Simulation summary

ZrSe (space group #194); PET-MAD-S 1.6 (machine-learned potential); volume per atom: 20 Å3/atom
L10 FePt (space group P4/mmm); HSEsol; a-axis lattice constant: 2.723 angstrom; unit cell dimension c: 3.708 angstrom; vs observed: a = 2.722, c = 3.7 Å (diffraction)
Sr₂MnCrO₆ (space group #123); r2SCAN+U (remark: metallic, and in good metals electrons carry most of the heat); K/G: 1.64; longitudinal wave velocity: 7.74 km/s; transverse sound velocity: 4.49 km/s; average sound speed v_avg: 4.98 km/s; θ_Debye: 666 K; amorphous limit of the lattice thermal conductivity: 1.9 W/mK
Sc₃BiPO (space group #11); DFT (r2SCAN); Sc-3d N(EF) per eV per Sc atom: 0.76; Bi-6s N(EF) per eV per Bi atom: 0.005; Bi-6p N(EF) per eV per Bi atom: 0.18; P-3p N(EF) per eV per P atom: 0.049; O-2p N(EF) per eV per O atom: 0.043
tricobalt boride (Co₃B) (space group #62), (110) surface, top layer CoB, then 4 Co; DFT (r2SCAN); out-of-plane displacement of outer boron atoms (positive away from the slab centre): -0.08 angstrom; out-of-plane displacement of outer cobalt atoms (positive away from the slab centre): -0.15 angstrom
C-type lutetium pyrosilicate; r2SCAN+rVV10; volume per atom: 13 Å3/atom; vs observed: volume = 12.51 Å³/atom (293 K, diffraction)
B1 magnesium selenide, +1.5% biaxial strain in the (110) plane; PBEsol on HSE06 bands with spin–orbit coupling; isotropic average of the electron mobility at T = 300 K: 129.6 cm2/V·s; average in-plane electron mobility at 300 K (strain plane): 132.0 cm2/V·s; μe at 300 K (⊥ strained plane): 124.7 cm2/V·s; 300 K hole mobility μp, avg. over crystal directions: 30.23 cm2/V·s; hole mobility at 300 K averaged over directions in the strained plane: 19.01 cm2/V·s; out-of-plane hole mobility at 300 K (normal to the strain plane): 52.66 cm2/V·s
D03 Fe₃Ge, +2% biaxial strain in the (110) plane, other dimensions held; DFT (r2SCAN); electronic density of states near the Fermi level (within about 0.2 eV): 0.731 states/eV per atom; average vF: 3.850 10⁵ m/s; spin polarization P close to the Fermi level: -47.32 %; maximum spin magnetic moment on a single atom: 2.651 μB; vs observed: unstrained Fe3Ge (Pm-3m): ordered moment = 2.2 μB (for Fe, magnetization and Mossbauer spectroscopy)
AgTaO3/Ba0.5Sr0.5Sn0.75Ge0.25O3 on PrScO3(001); a dielectric-dependent hybrid with spin–orbit coupling (remark: this method failed a lab check: barrier for electrons); conduction band step from the first layer to the second layer: -0.796 eV
ZrGeSe₃S (space group #36), electrons in the conduction band; r2SCAN with spin–orbit coupling (remark: The undoped crystal's own electrons and holes change the coefficient by 10 μV/K or more up to 10¹⁸ per cm³ at 900 K, and the second set's often at heavier doping and lower temperature too. Those values hang on the gap, and on giving electrons and holes the same relaxation time. r2SCAN usually makes a gap too narrow. HSE06 gives these bands a gap of 1.24 eV); thermopower S with 1e+18 carriers/cm³ at 600 K: -641 μV K⁻¹; thermopower S with 1e+19 carriers/cm³ at 600 K: -444 μV K⁻¹; thermopower S with 1e+20 carriers/cm³ at 600 K: -252 μV K⁻¹; thermopower S with 1e+21 carriers/cm³ at 600 K: -82 μV K⁻¹
La2NiSn (space group Pnma); DFT (r2SCAN); EFG Vzz (Ni): 11.0 ×10²¹ V/m²; Ni quadrupolar asymmetry parameter ηQ: 0.32; abs(CQ) for Ni: 43.0 MHz; highest Ni NQR frequency: 21.8 MHz; EFG Vzz (Sn): 2.71 ×10²¹ V/m²; Sn quadrupolar asymmetry parameter ηQ: 0.31
Sr₂BiIn₃O₈ (space group #160), at 600 K; DFT (r2SCAN); median MFP of heat-carrying phonons: 26 nm; median phonon group velocity (heat-carrying modes): 2.2 km/s; median τph (heat carriers): 10 ps
AuTaTe₅ (space group #63), (021) surface, top layer Te, then Te, Au and Te and, on the other side, top layer Te, then Te, Ta and Te; r2SCAN+rVV10; average surface energy: 0.33 J m-2; isotropic part of the mean tensile surface stress: 0.2 N/m
ordered Hf₀.₅Zr₀.₅B₂ (space group #51), 2 + 2 superlattice; PET-MAD-S 1.6 (machine-learned potential); volume per atom: 10 Å3/atom
scheelite-type SrZnF₄; hybrid DFT (HSE06); theoretical Eg: 7.6 eV
2H-molybdenum diselenide (space group #194); HSE06 with spin–orbit coupling; a-axis Seebeck coefficient αa (undoped, T = 900 K): -60 μV K⁻¹
KTlH₂Cl₄ (space group #97); hybrid DFT (HSE06); theoretical smallest direct band-gap energy Eg,dir: 5.11 eV; theoretical band gap with SOC: 4.47 eV; theoretical lowest direct bandgap including spin-orbit interaction: 4.58 eV
Y3Th2Sn3 (space group P63/mcm), (0001) surface; DFT (r2SCAN) (remark: on (0001), C next to Th, H to Th and Y); final-state energy for CH₄ dissociation onto adjacent sites (r2SCAN): -0.85 eV
CaAgAsO4 (space group Pnma); hybrid DFT (HSE06); theoretical smallest direct band-gap energy Eg,dir: 3.46 eV
Cd4ZnTe5 (space group I-4), (132) surface; DFT (r2SCAN); surface energy γ: 0.3 J m-2
K₂NaYCl₆ (space group #148); hybrid DFT (HSE06) (remark: doubtful: the cell and its end members may not have kept one structure); E_mix (ref. K₃YCl₆ and Na₃YCl₆, both R3̄): -6.296 meV per atom
C₁₂H₂₂Er₂O₂₃ (space group #1); r2SCAN+rVV10; average electron effective mass: 7.80 m₀
Cs₃ThPu₂Se₆ (space group #12); r2SCAN+rVV10; density of states at the Fermi level with spin-orbit coupling: 0.82 per eV per atom
MgCd2ZnO4 (space group R3m); hybrid DFT (HSE06); theoretical Eg: 1.6 eV